[r2SCAN+rVV10] C10H14Br2ClN (space group P-1): elastic constant C45 = -0.4 GPa, elastic constant C46 = 0.6 GPa, elastic constant C56 = 0.6 GPa
[r2SCAN+U] FeVO4 (space group Pc): bulk modulus B = 121 GPa; vs experimental value: FeVO4 (P2/c): bulk modulus = 174 GPa (high-pressure powder XRD)
[DFT-r2SCAN] CuRuO4 (space group Pnc2), (001) surface: γ_surf = 0.87 J m-2
[r2SCAN+rVV10] Sn2P2Se6 (space group P21/c): calculated density = 4.97 g/cm3, formation energy with respect to competing phases = 12 meV per atom, atomisation energy per atom = 3.32 eV per atom; vs experimental value: density = 5.056 g/cm³ (single crystal, calculated from X-ray cell)